First-principles data

monoclinic C6H14Cl2CuN6O4 (space group P21/c) was studied in r2SCAN+rVV10, where its hole effective mass mh* normal to the (001) plane equals 8.1 m0, its m*h,b equals 16 m0 and its hole mass along the a-axis equals 21 m0.
Within DFT-r2SCAN, hexagonal C2Nb4SnZn (space group P-6m2) is found to have an enthalpy of formation of -0.44 eV per atom.
Within r2SCAN+rVV10, orthorhombic CdInSbTe (space group Pca21) is found to have an enthalpy of formation of -0.34 eV per atom.
Within DFT-r2SCAN, tetragonal BaGe2Ni2(001) surface (space group I4/mmm) (outermost layer half a layer of Ba, subsurface Ge) is found to have a half the trace of the surface stress tensor (tensile positive) of 1.1 N/m.
Within DFT-r2SCAN, orthorhombic AsCaGa (space group Pnma) is found to have an Im ε_inter at ħω = 0.5 eV of 22, an Im ε_inter at ħω = 0.75 eV of 9.4, an Im ε_inter at ħω = 1 eV of 5.1, an Im ε_inter at ħω = 1.25 eV of 3.7, an Im ε_inter at ħω = 1.5 eV of 4.0 and an Im ε_inter at ħω = 2 eV of 14.
Within DFT-r2SCAN, rhombohedral NY5 (space group R-3m) (uniaxial [1-100] strain of -2.25%) is found to have an average transverse strain of 0.556 %.
Within r2SCAN+rVV10, triclinic C6H6CeNO8S (space group P-1) is found to have a first-neighbor distance r(Ce–O) of 2.40 Å.
Within r2SCAN+rVV10, monoclinic CuInMgTe3 (space group Cm) is found to have a crystal density of 5.22 g cm⁻³, a ΔE vs. competing phases of 27 meV/atom and an E_coh of 3.22 eV per atom.
tetragonal As2Co2Y (space group P4/nmm) was studied in r2SCAN with spin–orbit coupling, where its net spin magnetization equals 0.13 T.
tetragonal Ba2CuHgO4 (space group P4/mmm) was studied in DFT-r2SCAN, where its CBM effective mass equals 0.98 m0.
Within r2SCAN with spin–orbit coupling, conduction electrons in orthorhombic CdHgOSe (space group Pca21) (remark: The undoped crystal's own electrons and holes change the coefficient by 10 μV/K or more up to 10¹⁸ per cm³ at 300 K, up to 10¹⁹ at 600 K and up to 10¹⁹ at 900 K, and the second set's often at heavier doping and lower temperature too. Those values hang on the overlap, and on giving electrons and holes the same relaxation time. r2SCAN can close a real gap. HSE06 gives these bands a gap of 0.16 eV) is found to have a Seebeck coefficient at 600 K and a carrier concentration of 1e+18 cm⁻³ of -50 μV/K, a Seebeck coefficient at 600 K and a carrier concentration of 1e+19 cm⁻³ of -55 μV/K and a Seebeck coefficient at 600 K and a carrier concentration of 1e+20 cm⁻³ of -40 μV/K.
Within DFT-r2SCAN, the (010) surface of Mn2B (space group Fddd) (7.1 Å film) (remark: doubtful: the cells may be in different spin or electronic states, so their differences needn't come from the stated change) is found to have a surface energy of 3.73 J m-2.
hexagonal Rh2SnY (space group P63/mmc) was studied in DFT-r2SCAN, where its plasma frequency equals 4.02 eV, its Fermi-surface rms average of vF equals 4.39 ×10⁵ m/s, its figure of merit ρ0λ equals 14.8 ×10⁻¹⁶ Ω m², its minimum plasma frequency equals 3.15 eV, its maximum plasma energy ħω_p equals 4.38 eV and its resistivity × MFP along the best axis equals 12.5 ×10⁻¹⁶ Ω m².
Within r2SCAN+rVV10, non-crystalline Si–Sr–B–O–N (25.7 at.% Si, 10.4 at.% Sr, 5.4 at.% B, 35.7 at.% O and 22.8 at.% N) (remark: a learned potential made the glass) is found to have a bond length averaged over all bonds of 2.045 Å and a formation energy per atom of -2.259 eV per atom.
Within DFT-r2SCAN, monoclinic Ag4Al5Zn2 (space group C2/m) is found to have a first-neighbor distance r(Ag–Al) of 2.64 Å and a first-neighbor distance r(Zn–Al) of 2.69 Å.
monoclinic CaN4P2 (space group Cc) was studied in optB88-vdW, where its directionally averaged hole effective mass (harmonic mean) equals 1.203 m0.
Within PET-OMat-S (machine-learned potential), monoclinic B2La2N2PdRh (space group C2) is found to have a compression modulus of 147 GPa.
A neutral Al self-interstitial (Al_{i}) in trigonal Al2LaSi2 (space group P-3m1) (45-atom supercell, referenced to the pure elements) was studied in PET-OMat-S (machine-learned potential), where its E_form equals 0.59 eV.
AgZr4InC2 (space group P-6m2) was studied in PET-MAD-S 1.6 (machine-learned potential), where its volume equals 17.9 Å³ per atom.
Within DFT-r2SCAN, α-BN6P3 (temperature: 600 K) is found to have a single-grain lattice thermal conductivity κl (a axis, 100 nm grain) of 16 W/(m·K), a b-axis lattice thermal conductivity of a single 100 nm grain of 16 W/(m·K) and a lattice thermal conductivity κL of an individual 100 nm crystallite along the c axis of 12 W/(m·K).
Within r2SCAN+rVV10, monoclinic BrCl2Cu2Fr (space group P21/m) is found to have a Vzz at the Fr nucleus of -6.87 ×10²¹ V/m², a (Vxx − Vyy)/Vzz at the Fr site of 0.46, a Vzz at the Cu nucleus of -3.82 ×10²¹ V/m², a (Vxx − Vyy)/Vzz at the Cu site of 0.86, a magnitude of e²qQ/h at the Cu site of 20.3 MHz and a highest ν_NQR(Cu) of 11.3 MHz.
Within r2SCAN+rVV10, a random mixed crystal of HgSTe (Te content 50%) (space group P3221) is found to have an average Hg–S bond length of 2.42 Å and an average Hg–Te bond length of 2.68 Å.
Within DFT-r2SCAN, a neutral Mg monovacancy (V_{Mg}) in C15 GdMg2 (at the Mg-rich extreme) is found to have a defect formation energy (no ionic relaxation) of 1.29 eV and a Δμ_tot of 0.5 Bohr magnetons.
Within AM05, cubic Se4W2Zn (space group Fd-3m) is found to have a N(E) within ~0.4 eV of EF of 0.941 states/eV per atom.
rhombohedral CmBr2F (space group R3m) was studied in r2SCAN+rVV10, where its Cm 6d orbital occupancy per atom equals 1.2, its center of gravity of occupied Cm 6d states relative to the valence band edge Ev equals -2.71 eV, its Cm 5f orbital occupancy per atom equals 7.1, its center of gravity of occupied Cm 5f states relative to the valence band edge Ev equals -1.70 eV, its 4p orbital population per Br atom (occupied states) equals 5.3 and its normalized first moment of the occupied Br 4p projected density of states about the VBM equals -1.31 eV.
In experiments on CeRu2Si2 (I4/mmm), a = 4.197, c = 9.797 Å (body-centred tetragonal ThCr2Si2 type, diffraction). Within DFT (LDA), tetragonal CeRu2Si2 (space group I4/mmm) is found to have a unit-cell edge length a of 4.129 Å and a c of 9.533 Å.
Within DFT-HSE06, orthorhombic CrOS6Y4(110) surface (space group Pmn21) (outermost layer half a layer of Cr, subsurface 2 S, from the bulk band edges) is found to have a surface electron affinity (EA) of 2.88 eV.
Heusler GeMnRh2 was studied in DFT-r2SCAN, where its Im ε_inter at ħω = 3 eV equals 11 and its Im ε_inter at ħω = 5 eV equals 9.6.
orthorhombic Ho2Te3 (space group Fddd) was studied in r2SCAN+rVV10 (remark: 4f levels left out), where its ΔE_hull equals 0.0 meV/atom, its crystal density equals 7.00 g cm⁻³ and its SOC-corrected formation energy equals -1.646 eV per atom.
tetragonal Eu2GeMoO8 (space group I-4) was studied in DFT-r2SCAN, where its magnitude of e²qQ/h at the Mo site equals 5.67 MHz and its highest ν_NQR(Mo) equals 1.70 MHz.
the rhombohedral ZnPdF6(01-12)/monoclinic HfSe3(001) heterointerface was studied in r2SCAN+rVV10 with HSE06 band edges, where its band offset VBM(ZnPdF6) − VBM(HfSe3) equals -3.23 eV and its band offset CBM(ZnPdF6) − CBM(HfSe3) equals -0.157 eV.
When SmScO3 (Pnma) is measured, the refractive index is 2.07 (film, ellipsometry at 400 nm). SmScO3 (space group Pnma) was studied in r2SCAN0 (remark: of the electrons alone, at long wavelengths), where its real part of the refractive index equals 2.00 and its birefringence δ equals 0.0487.